[PBEsol] rhombohedral Ga4BAs4Sb in R3m: atomic volume = 22 Å³/atom
[r²SCAN+rVV10] rhombohedral SrZnAsBr in R-3m: atomic volume = 27 Å³/atom
[SevenNet-l3i5 (machine-learned potential)] Mg6CuGa2 in P-62m: atomic volume = 20 Å³/atom
[PBEsol] cubic Mn2CoIn in F-43m (remark: doubtful): a = 5.958 angstrom, calculated density = 8.907 g cm⁻³, average distance from each atom to its closest neighbor = 2.580 angstrom [measured: a = 6.142 Å (polycrystal, powder XRD)]
[r²SCAN+rVV10 with HSE06 band edges] ZrTe2(0001) (P-3m1)/Cs2ZrCl6(110) (Fm-3m) (remark: this method failed a lab check: a barrier's change between two metals on one substrate): barrier height ΦBn = 1.74 eV, barrier height ΦBp = 3.18 eV
[r²SCAN] IrPtP4 in Pbca: bulk modulus K = 199 GPa
[HSE06] B2 KCl in Pm-3m: calculated minimum direct band gap = 6.75 eV, calculated Eg (with SOC) = 6.51 eV [measured: KCl (Fm-3m): band gap = 8.7 eV; KCl (rock salt, Fm-3m): band gap = 8.7 eV (mostly low-temperature values)]
[r²SCAN] triclinic Mn3Sn(PO4)6 in P1, 119Sn Mössbauer effect: Sn Mössbauer isomer shift with respect to CaSnO3 or SnO2 = -0.37 mm/s, Sn Mössbauer ΔEQ = -0.13 mm/s, Sn-site Vzz = 1.33 ×10²¹ V/m², electric field gradient asymmetry η at the tin nucleus = 0.95
[r²SCAN] tetragonal Na2Zn2O3 in P43212, at 300 K: frequency at which the normalised accumulated lattice thermal conductivity reaches 50% = 50 1/cm, frequency at which the normalised accumulated lattice thermal conductivity reaches 90% = 144 1/cm
[r²SCAN] Sr2RhO4 in I41/acd: density of states at the Fermi energy = 0.37 per eV per atom
[r²SCAN] rhombohedral CaBiO3 in R3: εs = 18
[r²SCAN] monoclinic Ca2Pd2In(100) surface in C2/c: surface energy γ = 0.9 J/m²